Simulation summary

When hexagonal Mg3N2 (space group P63/mmc) (-2.25% (0001) biaxial strain, out-of-plane dimension fixed) is calculated with DFT (LDA), the minimum optical phonon frequency ω_min at the Γ point (imaginary modes negative) is 138.5 1/cm.
When a H interstitial defect in monoclinic MnAgO4 (space group P21/c) (in equilibrium with the competing phases the host would decompose into) is calculated with r2SCAN with HSE06 band edges (remark: further charges may be stable), the formation energy with the Fermi level at midgap is 0.66 eV.
We ran hybrid DFT (HSE06) on YInAl2 (space group P4/mmm) and found that its calculated bandgap energy is 0.00 eV.
When orthorhombic TiRb2O3 (space group Cmcm) is calculated with hybrid DFT (HSE06), the calculated minimum direct band gap is 5.23 eV and the calculated band-gap energy (incl. SOC) is 5.23 eV.
When quadruple perovskite Ru4Cu3CaO12 is calculated with hybrid DFT (HSE06), the calculated minimum direct band gap is 0.79 eV.
When monoclinic HfTeSe4 (space group P2/m) is calculated with r2SCAN+rVV10, the cell volume per atom is 26.8 A^3/atom.
When monoclinic Nb7C2 (space group C2/m) is calculated with DFT (r2SCAN), the density ρ is 8.07 g cm⁻³, the signed distance to the hull of all other phases (positive above) is 28 meV per atom, the cohesive energy (E_coh) is 7.06 eV per atom and the electronic density of states at the Fermi level N(EF) is 0.71 per eV per atom.
We ran DFT (r2SCAN) on tetragonal Cu8Ni4Sc (space group I4/mmm) and found that its cell volume per atom is 12.1 A^3/atom.
We ran DFT (PBEsol) on rhombohedral CuGaOS (space group R-3m) and found that its cell volume per atom is 12.7 A^3/atom.
We ran hybrid DFT (HSE06) on wurtzite ZnS and found that its low-frequency dielectric constant is 8.2. Experimentally, ZnS (cubic, F-43m) has a static permittivity of 8 (298 K).
When A15 W is calculated with DFT (r2SCAN), the unscreened Drude plasma energy is 4.43 eV, the −ε1/ε2 at 633 nm is 0.10, the αs (opaque sample) is 35 %, the daylight transmittance of a 10 nm film is 14 % and the mean interband ε″ (800–2500 nm) is 61. In experiments on W (Im-3m), the plasma energy is 7 eV (infrared surface-wave interferometry).
When monoclinic Sn3Rh2La2 (space group C2/m) is calculated with DFT (r2SCAN), the real permittivity ε′ at 633 nm is 2.6 and the imaginary relative permittivity (2nk) at 633 nm is 20.
When LiSmO2 (space group P21/c) is calculated with DFT (r2SCAN), the cell volume per atom is 11.8 A^3/atom.
We ran DFT (r2SCAN) on the tetragonal ZnHfGe2(112) surface (space group P4/nmm) (remark: on (112), N next to Hf, H to Ge and Hf) and found that its activation barrier Ea for NH3(ads) dissociation calculated with the r2SCAN functional is 1.17 eV, its r2SCAN final-state (FS) energy of NH3 split into neighbouring adsorbates is -0.90 eV and its r2SCAN transition-state energy for NH3 dissociation is -0.156 eV.
We ran DFT (r2SCAN) on monoclinic Ir2AlSr6O12 (space group C2/m) (600 K) and found that its a-axis lattice thermal conductivity is 1.7 W/(m K), its lattice thermal conductivity κl in the b direction is 2.2 W/(m K) and its κph ∥ c is 1.8 W/(m K).
When cubic Fe2MnSi (space group Fm-3m) (+1.5% axial strain in the [001] direction) is calculated with DFT (r2SCAN), the minimum optical phonon frequency ω_min at the Γ point (imaginary modes negative) is 259.4 1/cm.